With r2SCAN, we obtain for CaY2Pd9 (space group P4/mmm) an unscreened Drude plasma frequency ħω_p of 4.19 eV, a ħω of the lowest plasmon of 9.30 eV, a solar absorptivity of the opaque material of 50 %, a visible light transmittance of a 10 nm film of 23 %, a hyperbolic bandwidth of 0.00 eV and a ⟨ε2^inter⟩ (800–2500 nm) of 11.
With MACE-MPA-0 (machine-learned potential), we obtain for HfZrMoIr (space group F-43m) (remark: without LO-TO splitting) an ω_max(Γ) of 190 1/cm.
With r2SCAN, we obtain for K3Ca(AsO4)2 (space group C2/m) an effective density of states in the valence band at 300 K of 2e+20 cm⁻³, a splitting between the top valence band and the next same-spin band of 0.01 eV and a separation of the valence-band edges of the two spin channels of 0.03 eV.
With r2SCAN+U, we obtain for Ti6O11 (space group P-1) a calculated band-gap energy of 0.26 eV.
With the study of a defect in HSE06 (with r2SCAN's lattice and size correction), we obtain for a Hf-for-Lu substitution in Lu2P3N7 (space group P-421m) an EC − ED (HSE06) of 0.63 eV and a deepest defect energy level above the VBM or below the CBM, whichever is closer (DFT-HSE06) of 0.63 eV.
With a photodiode's simulation (drift-diffusion from r2SCAN and HSE06, with an input set by hand), we obtain for rhombohedral CdSnO3 (wavelength: 355, thickness: 2000, diameter: 80, bias: 5, gap: HSE06, bands: semilocal, shift: -0.7) (remark: with an input set by hand) a photodiode 3 dB bandwidth of 8.38 GHz, a QE at 355 nm of 100 %, a bandwidth-efficiency product (BEP) of 8.38 GHz and a saturation photocurrent per unit area of 626.5 A/cm².
Calculations on Li2ZnGeS4 (space group Pc) with HSE06 yield a cell volume per atom of 20.2 Å^3/atom. As measured, Li2ZnGeS4 (Pc) has a volume of 19.84 Å³/atom (296 K, diffraction).
Calculations on gamma-LiAlO2 with vdW-DF3-opt2 yield an enthalpy of formation of -2.91 eV per atom. Experimentally, LiAlO2 (P41212) has a formation enthalpy of -1188.7 kJ/mol, or -3.0799 eV/atom (γ, 298.15 K, solution calorimetry).
With r2SCAN+rVV10, we obtain for C10H9NO (space group P21) a distance to the convex hull of 208 meV per atom, a cohesion energy of 5.11 eV per atom and a ρ_calc of 1.37 g/cm3.
Calculations on MoGeAs (space group C2/m) with r2SCAN yield a molybdenum electric field gradient (Vzz) of -7.58 ×10²¹ V/m², an EFG asymmetry (Mo) of 0.17, a magnitude of CQ(Mo) of 4.03 MHz, a highest ν_NQR(Mo) of 1.20 MHz, a germanium electric field gradient (Vzz) of -6.58 ×10²¹ V/m² and an EFG asymmetry (Ge) of 0.77.
With r2SCAN with spin–orbit coupling, we obtain for electrons as charge carriers in HgCd2Te3 (space group Cmc21) (remark: The undoped crystal's own electrons and holes change the coefficient by 10 μV/K or more up to 10¹⁸ per cm³ at 900 K, and the second set's often at heavier doping and lower temperature too. Those values hang on the gap, and on giving electrons and holes the same relaxation time. r2SCAN usually makes a gap too narrow. HSE06 gives these bands a gap of 0.76 eV) a max. power factor/τ (T = 300 K) of 0.85 ×10¹⁰ W/(m K² s), a max. power factor/τ (T = 600 K) of 2.4 ×10¹⁰ W/(m K² s) and a max. power factor/τ (T = 900 K) of 4.4 ×10¹⁰ W/(m K² s).
Calculations on AuCdI3 (space group C2/m) with PBEsol+D3(BJ) yield an enthalpy of formation of -0.71 eV per atom.
Calculations on YTa3O9 (space group P1) with r2SCAN yield an average volume of yttrium atoms by Bader partitioning of 12.2 Å^3, an average volume of tantalum atoms by Bader partitioning of 9.2 Å^3 and an average volume of oxygen atoms by Bader partitioning of 14.7 Å^3.
With r2SCAN, we obtain for EuZnOSe (space group P63mc) a cell volume per atom of 20.1 Å^3/atom.
With r2SCAN, we obtain for SrPtRuO6 (space group P312) a μ_0M_s of 0.19 T and an electron spin polarisation at εF of 100 %.
With r2SCAN, we obtain for V3Mo3Ge2 (space group R32) an average volume of vanadium atoms by Bader partitioning of 10.5 Å^3, an average volume of molybdenum atoms by Bader partitioning of 16.1 Å^3 and an average volume of germanium atoms by Bader partitioning of 16.4 Å^3.
With BEEF-vdW, we obtain for Ti6ZnGa (space group Pm-3) an enthalpy of formation of -0.20 eV per atom.
Calculations on 4H-SiC with an a-Al0.6Si0.4O0.38N0.88 overlayer with r2SCAN with hybrid band edges (remark: a learned potential made the glass; this method failed a lab check: barrier for electrons) yield a conduction band offset (CBO, Al0.6Si0.4O0.38N0.88 relative to 4H-SiC) of 1.013 eV.
Calculations on IrO(PO4) (space group C2/c) with r2SCAN yield a phosphorus electric field gradient (Vzz) of 0.67 ×10²¹ V/m².
Calculations on BAs(001) covered by PdTe with r2SCAN yield an interface energy E_int of 0.39 J/m^2.
Calculations on Ag2GeSe2S (space group Cmc21) with r2SCAN+rVV10 and r2SCAN yield a Fröhlich α (electrons) of 0.283, an electron polaron binding energy of 6.5 meV, a m*_pol (electron) of 0.12 m_0, a Fröhlich coupling constant α for holes of 0.924, a polaronic binding energy of a hole of 22 meV and a h⁺ polaron eff. mass of 1.4 m_0.
With r2SCAN, we obtain for stannite Cu2CdSnS4 (under an applied pressure of 3 GPa) (remark: without LO-TO splitting) an ω_max(Γ) of 365 1/cm.
Calculations on C6H2Cl3OTl (space group C2/c) with r2SCAN+rVV10 yield a NN H–C separation of 1.08 Å, a NN C–O separation of 1.31 Å, a shortest C–C distance of 1.38 Å, a NN C–Cl separation of 1.73 Å and a NN Tl–O separation of 2.58 Å.
With BEEF-vdW, we obtain for Pd7Cu (space group Fm-3m) a cell volume per atom of 15.4 Å^3/atom.